C₅H₄P₂O₃Se₂ (#2) was studied in r2SCAN+D3(BJ), where its cell volume per atom equals 14.7 Å³/atom. Within r2SCAN, RuNiRh (I4mm) is found to have a ρ_calc of 11.49 g/cm^3, a mean distance to the closest neighbouring atom of 2.568 Å, a lattice parameter a of 2.653 Å, a cell length c of 10.78 Å and a mean distance between the rhodium site and the 12 closest atoms of 2.634 Å. C₁₀H₁₄F₆N₂O₄V₂ (#2) was studied in r2SCAN+rVV10 shifted to the HSE06 gap, where its calculated absorption threshold measured from the band-gap energy equals 0.02 eV, its lowest photon energy with direct absorption coefficient α_dir ≥ 10 μm⁻¹ equals 5.38 eV, its α_direct at λ = 589 nm equals 0.00 per μm and its limiting efficiency of a 0.5-micrometre-thick solar cell based on the direct absorption spectrum equals 5.9 %. Within r2SCAN, the (210) surface of Ge2SiO6 (P42/mnm) is found to have a surface energy σ of 1.47 J m⁻². C₁₆H₂₀Cl₂NiO₁₀ (#2) was studied in r2SCAN+rVV10, where its dE_g/dP equals 79.5 meV/GPa, its calculated V(dE_g/dV) equals -1.06 eV, its calculated direct-gap volume deformation potential a_V equals -0.95 eV and its bulk modulus −V(∂P/∂V) equals 13.4 GPa. Within HSE06, the Lu-Au compound LuAu₄ (#87) is found to have a DOS within ~0.4 eV of E_F of 0.218 states/eV per atom. Within r2SCAN+rVV10, the rubidium niobium sulfide Rb₃NbS₄ (#62) is found to have a first-neighbor distance r(Nb–S) of 2.27 Å and a first-neighbor distance r(Rb–S) of 3.25 Å. Within r2SCAN+rVV10, Ba3V2Se3S4 (P63) is found to have a compression modulus of 36 GPa. Gd3BiRu4O14 (R-3m) was studied in r2SCAN, where its electron effective mass m* equals 2.30 m0. Conduction electrons in silver mercury gallium sulfide AgHg₂GaS₄ (#121) was studied in r2SCAN with spin–orbit coupling (remark: The undoped crystal's own electrons and holes change the coefficient by 10 μV/K or more up to 10¹⁸ per cm³ at 900 K, and the second set's often at heavier doping and lower temperature too. Those values hang on the gap, and on giving electrons and holes the same relaxation time. r2SCAN usually makes a gap too narrow. HSE06 gives these bands a gap of 1.20 eV), where its thermoelectric power (TEP) at 600 K with doping of 1e+18 per cubic centimetre equals -285 μV/K, its thermoelectric power (TEP) at 600 K with doping of 1e+19 per cubic centimetre equals -126 μV/K and its thermoelectric power (TEP) at 600 K with doping of 1e+20 per cubic centimetre equals -45 μV/K. the bismuth gallium aluminum sulfide BiGa₂AlS₆ (#15) was studied in r2SCAN, where its electron density-of-states effective mass equals 0.91 m0, its electron effective density of states (Nc) at 300 K equals 2.2e+19 per cm³, its energy offset of the second conduction band from the first equals 0.50 eV, its m_h equals 1.6 m0, its DOS effective mass m*_DOS (holes) equals 4.9 m0 and its effective density of states in the valence band at 300 K equals 2.7e+20 per cm³. Within r2SCAN, Ba6IrAg3 (P21/c) is found to have an average Ba Bader charge of 1.02 e, an average Ir Bader charge of -2.03 e and an average Ag Bader charge of -1.36 e. The point defect V_Tm in rubidium thulium oxide RbTmO₂ (#166) (Δμ at the growth limit of lowest defect ΔH_f) was studied in r2SCAN with HSE06 band edges, where its energy of defect formation with the Fermi level at the gap centre equals 1.53 eV. the Y-Fe-Ni-Ga compound YFe₂NiGa₄ (#166) was studied in PBEsol+DMFT, where its largest persistent d-electron local moment in the paramagnet equals 1.194 μB, its largest instantaneous d-shell moment m_inst equals 2.047 μB and its quasiparticle mass enhancement equals 2.180. Within r2SCAN, SrRh2O6 (P-31m) is found to have a dE_g/dP of -12.6 meV/GPa, a calculated V(dE_g/dV) of 1.18 eV, a calculated direct-gap volume deformation potential a_V of 1.19 eV, a logarithmic volume derivative of the magnetic moment of 0.31 and a bulk modulus −V(∂P/∂V) of 94.3 GPa. Within r2SCAN, delafossite copper indium oxide is found to have a mean LO phonon frequency ω_LO of 60 meV. The point defect Mg_In in indium gallium arsenide InGa₂As₃ (#9) was studied in a hydrogen-like model (on r2SCAN+rVV10's band mass) (remark: a hydrogen-like estimate), where its acceptor transition level relative to the valence band maximum equals 0.02 eV and its deepest defect level measured from the nearest band edge equals 0.02 eV. Within HSE06, Ca2HfZrO6 (P21/c) is found to have a calculated VBM–CBM gap of 5.86 eV. Within r2SCAN, the La-Ir-Ga compound LaIrGa₆ (#123) is found to have a color coordinate L* of 78, an a* (CIELAB colour) of 3, a CIE b* of 0.00 and a C* value in CIELAB color space of 3. the Sr-Pd compound SrPd (#62) was studied in r2SCAN, where its calculated VBM–CBM gap equals 0.00 eV. Within r2SCAN, the Mo-Pd-Pt compound Mo₂Pd₃Pt₄ (#12) is found to have an asymmetry parameter of the electric field gradient at Mo of 0.98, a magnitude of the Mo quadrupole coupling constant of 1.56 MHz and a maximum molybdenum nuclear quadrupole resonance (NQR) frequency of 0.413 MHz. The (112̄0) surface of magnesium copper arsenide MgCuAs (#156) (4.1 Å thick layer) was studied in HSE03, where its calculated VBM–CBM gap equals 1.18 eV. Within r2SCAN+rVV10, KCaInTe3 (Cmcm) is found to have a calculated direct gap E_g,dir with spin-orbit coupling included of 1.06 eV. In the lab, LiN3 (C2/m) shows a density of 1.83 g/cm³ (298 K) and a bulk modulus of 19.1 GPa (equation of state). Within r2SCAN, lithium azide (LiN₃) (#12) is found to have a shear modulus of 17.1 GPa, an elastic modulus of 44.9 GPa, a Poisson's ratio σ of 0.31, a ρ_calc of 1.90 g/cm^3, a bulk modulus −V(∂P/∂V) of 34.8 GPa and a universal elastic anisotropy (A_U) of 8.6. the chromium titanium oxide CrTiO₄ (#12) was studied in r2SCAN+U, where its electron density-of-states effective mass equals 9.0 m0, its electron effective density of states (Nc) at 300 K equals 6.8e+20 per cm³, its energy distance to the next-lowest conduction band with the same spin orientation equals 0.01 eV, its energy of the opposite-spin conduction band minimum above the CBM equals 1.59 eV, its m_h equals 4.6 m0 and its DOS effective mass m*_DOS (holes) equals 3.7 m0. The point defect V_W in ordered W₀.₅Mo₀.₅S₂ (#164) (Δμ at the growth limit of lowest defect ΔH_f) was studied in r2SCAN+rVV10 with HSE06 band edges, where its energy of defect formation with the Fermi level at the gap centre equals 3.80 eV. the bismuth iron selenide BiFeSe (#61) was studied in r2SCAN, where its maximum spin moment within an atomic sphere equals 2.94 μB, its avg. spin splitting (VBM − 1 eV to VBM) equals 0.029 eV, its average spin splitting in the lowest 1 eV of unoccupied states equals 0.030 eV and its energy difference E_non-AM − E_AM between the most stable non-altermagnetic and altermagnetic orders equals 19 meV per magnetic atom. Within r2SCAN, the strontium nickel antimonide SrNi₄Sb₂ (#166) is found to have a real dielectric function ε_1(633 nm) of -3.3 and an imaginary relative permittivity (2nk) at 633 nm of 12. Ca3S2Te (P-3m1) (-2.25% biaxial strain in the (0001) plane, other dimensions held) was studied in PET-OMat-S (machine-learned potential), where its wavenumber of the lowest-lying optical phonon at the Brillouin zone centre (negative if imaginary) equals 94.87 cm^-1. Within r2SCAN, the strontium calcium indium nitride SrCaInN (#63) is found to have an elastic stiffness constant C11 of 89.6 GPa, an elastic stiffness constant C12 of 20.5 GPa, an elastic stiffness constant C13 of 23.8 GPa, an elastic stiffness constant C22 of 54.2 GPa, an elastic stiffness constant C23 of 33.4 GPa and an elastic stiffness constant C33 of 100 GPa. Ca5Sn2N6 (C2/m) was studied in r2SCAN, where its dE_g/dP equals 23.9 meV/GPa, its calculated V(dE_g/dV) equals -1.92 eV, its calculated direct-gap volume deformation potential a_V equals -1.92 eV and its bulk modulus −V(∂P/∂V) equals 80.4 GPa. ordered Cs₀.₅Rb₀.₅CaSb (#99) was studied in r2SCAN+rVV10, where its cell volume per atom equals 41.5 Å³/atom.